First-principles data

KMnNaO2 [C2/m] / r2SCAN+U / modulus of rigidity (G): 22 GPa / Young's modulus (Y): 55 GPa
As4Pd7Y3 [C2/m] / r2SCAN / average QTAIM atomic volume of Y: 14.8 Å³ / average QTAIM atomic volume of Pd: 18.1 Å³ / average QTAIM atomic volume of As: 19.4 Å³
alpha-Si3N4 [P31c], N vacancy, site 2a at 0 0 0.29 / r2SCAN with HSE06 band edges / zero-phonon line for hole capture in charge state -1: 3.26 eV / reorganisation energy λ for hole capture by a centre of charge -1: 0.92 eV / ⟨ħω⟩ (h⁺ capture, initial q = -1): 78 meV / HR factor S, lower limit (h⁺ capture, charge state -1): 11.7 / classical barrier for nonradiative hole capture in charge state -1: 1.50 eV / peak photon energy emitted if hole capture by the -1 charge state is radiative: 2.35 eV
B2NbRu5Zr2 [P4/mbm] / r2SCAN / electric field gradient V_zz at Zr: 4.43 ×10²¹ V/m² / EFG asymmetry parameter η at the Zr site: 0.47 / magnitude of the Zr quadrupole coupling constant: 18.8 MHz / highest-frequency Zr NQR line: 5.43 MHz / electric field gradient V_zz at Nb: -0.96 ×10²¹ V/m² / EFG asymmetry parameter η at the Nb site: 0.00
AgAuSn [F-43m] / vdW-DF3-opt1 / elastic stiffness coefficient c44: 7.45 GPa / Poisson's ratio from the Hill-averaged bulk and shear moduli: 0.469 / aggregate compressional wave velocity V_P: 2.959 km/s / transverse acoustic velocity v_T in polycrystalline form: 0.710 km/s / elastic-constant Debye temperature T_D: 86.09 K
Cu3KS2 [C2/m] / revPBE+D3 / length of lattice vector a: 14.277 Å / b-axis lattice constant: 3.792 Å / c-axis lattice parameter: 8.048 Å / ∠(a, c): 112.90 deg [measured: a = 14.773, b = 3.946, c = 8.182 Å (single crystal, X-ray diffraction, on the paper's own axes)]
Ba4Cl10Sr [I4/m] / r2SCAN+rVV10 / m_n* parallel to the (001) plane: 1.4 m₀ / electron effective mass along the c axis: 0.91 m₀
Sc8RuCu2 [C2/m], (110) surface, 13.4 Å film / r2SCAN+SOC / theoretical bandgap: 0.00 eV
Pd5Pt2 [C2/m], +1% biaxial strain in the (001) plane / PBEsol / density of states N(E) averaged over approximately E_F ± 0.2 eV: 1.961 states/eV per atom / strain energy: 2.117 meV atom⁻¹ / mean in-plane stress σ_∥ (positive = tensile): 2.321 GPa
C6CoN6Rb3 [P21/c] / r2SCAN / electric field gradient V_zz at Co: -0.77 ×10²¹ V/m² / EFG asymmetry parameter η at the Co site: 0.65 / magnitude of the Co quadrupole coupling constant: 7.85 MHz / highest-frequency Co NQR line: 1.61 MHz
amorphous Al58Si42 oxynitride with 50% N / r2SCAN+rVV10 (remark: a learned potential made the glass) / mean Born effective charge of aluminum: 2.76 e / mean Born effective charge of nitrogen: -2.31 e / mean Born effective charge of oxygen: -1.98 e / mean Born effective charge of silicon: 3.17 e
F5OSn2 [C2/m] / r2SCAN / explicit (electron-phonon) part of the temperature derivative of the energy gap at room temperature: -1.90 meV/K / band gap ZPR at fixed lattice parameters: -673 meV / vibrational correction to the static bandgap at room temperature without lattice expansion: -1046 meV